Calculated properties

Formula	Space group	System	Functional	Remark	Result	observed
HfZr$_2$S$_3$Se$_3$	P3m1, trigonal	-	r²SCAN+rVV10	-	wavenumber of the lowest-lying optical phonon at the Brillouin zone centre (negative if imaginary) 20.18 cm-1	-
Sr$_2$Au	Pnnm, orthorhombic	-	r2SCAN meta-GGA	-	wavenumber of the lowest-lying optical phonon at the Brillouin zone centre (negative if imaginary) 36.81 cm-1	-
Ga$_2$Al$_2$In$_3$P$_7$	Imm2, orthorhombic	-	SevenNet-0 (machine-learned potential)	-	wavenumber of the lowest-lying optical phonon at the Brillouin zone centre (negative if imaginary) 51.34 cm-1	-
Cu3Ga	Fm-3m	-	PET-OMat-S (machine-learned potential)	-	wavenumber of the lowest-lying optical phonon at the Brillouin zone centre (negative if imaginary) 146.6 cm-1	-
RaMgPH	P3m1	-0.5% biaxial strain in the (0001) plane	HSE06 hybrid DFT	-	wavenumber of the lowest-lying optical phonon at the Brillouin zone centre (negative if imaginary) 119.7 cm-1	-
Ti2SnSSe5	P3m1	-	r²SCAN+D3(BJ)	-	wavenumber of the lowest-lying optical phonon at the Brillouin zone centre (negative if imaginary) 19.37 cm-1	-
TlGaF6	R-3	-	WC	-	wavenumber of the lowest-lying optical phonon at the Brillouin zone centre (negative if imaginary) 109.1 cm-1	-
TiSi3Ge4	Pm	-	DFT (PBEsol)	-	wavenumber of the lowest-lying optical phonon at the Brillouin zone centre (negative if imaginary) 54.49 cm-1	-
BaAu$_2$GeTe$_4$	I222, orthorhombic	-	PET-MAD-S 1.6 (machine-learned potential)	doubtful: it relaxed to a cell whose proportions differ from the given one's by over 8%	wavenumber of the lowest-lying optical phonon at the Brillouin zone centre (negative if imaginary) 11.57 cm-1	-
CdSnPAs	I2$_1$2$_1$2$_1$, orthorhombic	(100) in-plane biaxial strain of +2%	N12	-	wavenumber of the lowest-lying optical phonon at the Brillouin zone centre (negative if imaginary) 56.03 cm-1	-
MgRh5	P-62m	+1% biaxial strain in the (0001) plane	MACE-MPA-0 (machine-learned potential)	-	wavenumber of the lowest-lying optical phonon at the Brillouin zone centre (negative if imaginary) 99.16 cm-1	-
BaCd$_4$La	F$\bar{4}$3m, cubic	-	DFT (PBEsol)	-	wavenumber of the lowest-lying optical phonon at the Brillouin zone centre (negative if imaginary) 67.08 cm-1; λ$_{ep}$ 0.535; electron MFP at 300 K 4.221 nm	-
NiAs-type MgTe	P63/mmc	+4.5% shear strain between [1-100] and [11-20]	DFT-LDA	-	wavenumber of the lowest-lying optical phonon at the Brillouin zone centre (negative if imaginary) 95.07 cm-1; average high-frequency dielectric constant 9.123; mean long-wavelength refractive index 3.021	-
CsYSe2	R3m	on the lattice of CsScSe2	DFT (PBEsol)	-	wavenumber of the lowest-lying optical phonon at the Brillouin zone centre (negative if imaginary) 70.43 cm-1	-
Fe$_3$GeAl$_2$	P4/mmm, tetragonal	-	r2SCAN meta-GGA	doubtful: it relaxed to a cell whose proportions differ from the given one's by over 8%	wavenumber of the lowest-lying optical phonon at the Brillouin zone centre (negative if imaginary) 93.55 cm-1	-
PbZrP$_2$O$_8$	P$\bar{3}$m1, trigonal	at the lattice parameters of BaZrP$_2$O$_8$	SevenNet-0 (machine-learned potential)	-	wavenumber of the lowest-lying optical phonon at the Brillouin zone centre (negative if imaginary) -89.14 cm-1	-
CaS$_3$	Aea2, orthorhombic	-	HSE06 hybrid DFT	-	wavenumber of the lowest-lying optical phonon at the Brillouin zone centre (negative if imaginary) -53.77 cm-1	-
AlB$_3$N$_4$	P$\bar{4}$m2, tetragonal	at 6 GPa	r2SCAN meta-GGA	-	wavenumber of the lowest-lying optical phonon at the Brillouin zone centre (negative if imaginary) 295.7 cm-1; directionally averaged lattice thermal conductivity κ$_L$ at 300 K 254.3 W/mK; 300 K lattice thermal conductivity (LTC) transverse to the c axis 297.4 W/mK; κ$_{ph}$ ∥ c at 300 K 167.9 W/mK; κ$_l$,avg (300 K, no isotope scattering) 285.8 W/mK	-
Na$_2$ThAs$_2$	P$\bar{3}$m1, trigonal	(11$\bar{2}$0) in-plane biaxial strain of +2.4%	PET-OMat-S (machine-learned potential)	-	wavenumber of the lowest-lying optical phonon at the Brillouin zone centre (negative if imaginary) 89.28 cm-1	-
ω-Ta	-	-	PET-OMat-S (machine-learned potential)	-	wavenumber of the lowest-lying optical phonon at the Brillouin zone centre (negative if imaginary) -102.8 cm-1	-
TiCr$_2$Mn	F$\bar{4}$3m, cubic	-	MACE-MPA-0 (machine-learned potential)	-	wavenumber of the lowest-lying optical phonon at the Brillouin zone centre (negative if imaginary) 176.9 cm-1	-
Nb$_2$V$_4$N$_3$	C2, monoclinic	-	HSE06 hybrid DFT	-	wavenumber of the lowest-lying optical phonon at the Brillouin zone centre (negative if imaginary) 167.3 cm-1	-
Cs6Au2IBr3	C2	-	DFT (PBEsol)	-	wavenumber of the lowest-lying optical phonon at the Brillouin zone centre (negative if imaginary) 28.54 cm-1; average high-frequency dielectric constant 3.070; mean long-wavelength refractive index 1.752	-
Li$_2$TiO$_3$	Imm2, orthorhombic	-	PET-MAD-S 1.6 (machine-learned potential)	-	wavenumber of the lowest-lying optical phonon at the Brillouin zone centre (negative if imaginary) 168.5 cm-1; directionally averaged lattice thermal conductivity κ$_L$ at 300 K 8.047 W/mK; κ$_l$,avg (300 K, no isotope scattering) 8.127 W/mK	Li2TiO3 (C2/c): thermal conductivity 3 W/(m K) (polycrystal, 300 K, laser flash diffusivity and heat capacity)